Formula	Space group	Case	Method	Volume [Å³ per atom]	measured
LiZr3Pd2N	Fd-3m	-	r2SCAN	15.8	-
Ti2W3	R-3m, No. 166	+1% biaxial strain in the (0001) plane	MACE-MPA-0 (machine-learned potential)	16.3	-
MgHfZn2	Fm-3m, No. 225	-	TPSS	16.9	-
2H-NbSe2	-	-1% uniaxial strain along [11-20]	r²SCAN+D3(BJ)	22.2	unstrained NbSe2 (P63/mmc): volume = 21.44 Å³/atom (diffraction)